Simulation summary

Pb2FePuO8 in Cmmm by r2SCAN+U => shortest Fe–O distance 2.04 angstrom, shortest Pu–O distance 2.13 angstrom, shortest Pb–O distance 2.15 angstrom
CaP3 in C2/m by HSE06 => calculated direct band gap 0.84 eV, calculated band gap including spin-orbit coupling 0.66 eV
hexagonal ordered Ta0.25Nb0.75Te2 in P-6m2, hexagonal by r2SCAN+rVV10 => logarithmic volume derivative of the magnetic moment 2.52, B 25.5 GPa
cubic Sr2NiTeO6 in Fm-3m, cubic by r2SCAN => average spin moment ms per Ni site including the moments it induces 1.95 Bohr magnetons
cementite-type Pd3P by r2SCAN => hyperbolic bandwidth 0.00 eV, average interband ε₂ between 800 and 2500 nm 37
orthorhombic Ni6SiB in Pmc21, orthorhombic by r2SCAN => calculated E_gap 0.00 eV
monoclinic Bi3SbSe6 in P21/m, monoclinic, neutral selenium vacancy (V_Se), 2e (0.23, 0.25, 0.26), Se-rich environment by r2SCAN+rVV10 => energy of formation 1.61 eV
tetragonal ordered Ba0.5Ca0.5F2 in P4/mmm, tetragonal by r2SCAN with spin–orbit coupling => spin splitting ΔEVB 0.00 meV, linear-in-k valence-band spin-splitting parameter 0.00 eV Å, spin-orbit-induced spin splitting in the conduction band 0.00 meV, conduction band spin splitting parameter αc 0.00 eV Å
monoclinic YPaSe4 in C2/m, monoclinic, at T = 300 K by r2SCAN+rVV10 => lattice contribution to the thermal conductivity 6.5 W/(m·K), κL (isotopically pure) 6.6 W/(m·K), κL at 100 nm grain size 3.7 W/(m·K), thermal diffusivity of the lattice 4.9 mm²/s, constant-volume heat capacity 1.32 MJ/(m³ K), heat-capacity-weighted mean anharmonic linewidth relative to frequency (%) 0.96
rhombohedral PtGaO2 in R-3m, rhombohedral by r2SCAN => electronic density of states at the Fermi level N(EF) 0.12 per eV per atom
tetragonal LaGdZn2Sb2O2 in P4mm, tetragonal by r2SCAN => net magnetization 0.00 μB per atom
C8H8ClNO in Cc by r2SCAN+rVV10 => calculated E_gap 3.79 eV
tetragonal MgAu7 in I4/mmm, tetragonal by r2SCAN => calculated E_gap 0.00 eV
monoclinic Mg2CdTe3 in Cc, monoclinic, cadmium antisite on the magnesium site (Cd_Mg), 4a site (0, 0.08, 0), most favorable growth conditions for the defect by r2SCAN+rVV10 with HSE06 band edges => formation energy with the Fermi level at midgap -0.01 eV
ScPtGaSi in Amm2 by r2SCAN => electronic density of states at the Fermi level N(EF) 0.27 per eV per atom
LiCuO in I4/mmm, interstitial Cu by r2SCAN with HSE06 band edges => zero-phonon line (ZPL) for hole capture at q = 0 1.20 eV, dFC (hole capture, initial charge state 0) 0.19 eV, ⟨ħω⟩ (h⁺ capture, initial q = 0) 60 meV, lower bound on the HR factor for hole capture at charge 0 3.2, classical barrier for nonradiative hole capture in charge state 0 1.31 eV, emission peak energy for radiative hole capture in charge state 0 1.01 eV
monoclinic Cu2ZnGeTe2S2 in C2, monoclinic by HSE06 => calculated direct band gap 1.10 eV, calculated band gap including spin-orbit coupling 1.00 eV, calculated density 5.31 g/cm3, energy above the lowest-energy combination of other phases 46 meV per atom
SiSe2 in P21/c, at 300 K by r2SCAN+rVV10 => κL along a in a single 100 nm grain 0.70 W/(m·K), b-axis κph within one 100 nm crystallite 2.1 W/(m·K), lattice thermal conductivity along the c axis within a single 100 nm grain 3.0 W/(m·K)
tetragonal thorium nitride bromide in P4/nmm, tetragonal, bromine vacancy (V_Br) by r2SCAN+rVV10 with HSE06 band edges (remark: further charges may be stable) => zero-phonon line (ZPL) for hole capture at q = 0 2.76 eV, dFC (hole capture, initial charge state 0) 0.52 eV, ⟨ħω⟩ (h⁺ capture, initial q = 0) 42 meV, lower bound on the HR factor for hole capture at charge 0 12.3, classical barrier for nonradiative hole capture in charge state 0 2.41 eV, emission peak energy for radiative hole capture in charge state 0 2.24 eV
SrNb0.75Ge0.25O3 in Pm-3m, cubic, random-alloy phase by r2SCAN => mixing energy 4.4 meV per atom, regular-solution interaction parameter 0.119 eV per shared site, net spin magnetization 0.02 μB per atom, calculated density 5.78 g/cm3, excess volume relative to Vegard's law 1.9 %
tetragonal LaTiSb2 in P4/nmm, tetragonal by r2SCAN+SOC => formation energy -0.93 eV atom⁻¹
hexagonal barium manganite in P63mc, hexagonal by revPBE (remark: without LO-TO splitting) => highest Γ-point phonon frequency 634 cm⁻¹ [experiment: highest zone-centre phonon = 660 cm⁻¹ (single crystal, 295 K, Raman)]
Mg3HgS4 in Pmn21 by r2SCAN => total (electronic + ionic) dielectric constant 8.3
trigonal ordered MoTe0.5S1.5 in P3m1, trigonal by r2SCAN+rVV10 and r2SCAN => highest thickness-shear piezoelectric coupling K² 1.2 %, maximum effective transverse piezoelectric coefficient e31,f 0.08 C m⁻², energy harvesting figure of merit in the optimum orientation 0.04 GPa